Computed values

compound & symmetry & theory & remark & result & expt. \\
\hline
monoclinic arsenic triselenide & P2$_1$/c, monoclinic & r²SCAN+rVV10 & - & magnetization M 0.00 μ_B/atom & - \\
LiPbOBr & P4/nmm, tetragonal & HSE06+D3 & - & computed E$_g$ (direct) 2.89 eV; density 6.25 g cm⁻³; formation energy with respect to competing phases 124 meV/atom & - \\
PbScO$_2$F & P4/mmm, tetragonal & DFT (r2SCAN) & without LO-TO splitting & top zone-centre optical mode 583 cm-1 & - \\
Y$_2$Zn$_3$Si & P3m1, trigonal & DFT (r2SCAN) & - & density 5.69 g cm⁻³; formation energy with respect to competing phases 36 meV/atom; energy of cohesion 3.44 eV per atom; total density of states (TDOS) at E$_F$ 0.33 per eV per atom & - \\
tin selenide (SnSe) & P4$_1$2$_1$2, tetragonal & DFT (r2SCAN) & - & density 5.92 g cm⁻³; formation energy with respect to competing phases 17 meV/atom; energy of cohesion 3.33 eV per atom & SnSe (Pnma): density = 6.13 g/cm³, cohesive energy = 619 kJ/mol (heats of formation) \\
LaVRu$_4$Ge$_3$ & I4mm, tetragonal & DFT (r2SCAN) & - & shear elastic modulus 85 GPa; Young's modulus E 218 GPa & - \\
rock-salt NaF & Fm-3m & DFT (PBEsol) & without LO-TO splitting & top zone-centre optical mode 243 cm-1 & highest zone-centre phonon = 250.5 cm⁻¹ \\
IrPSe & P2$_1$3, cubic & HSE06 with spin-orbit coupling & - & difference between the direct and fundamental band gaps (HSE06+SOC) 0.47 eV; spin–orbit lowering of the HSE06 gap E$_g$ 0.04 eV & - \\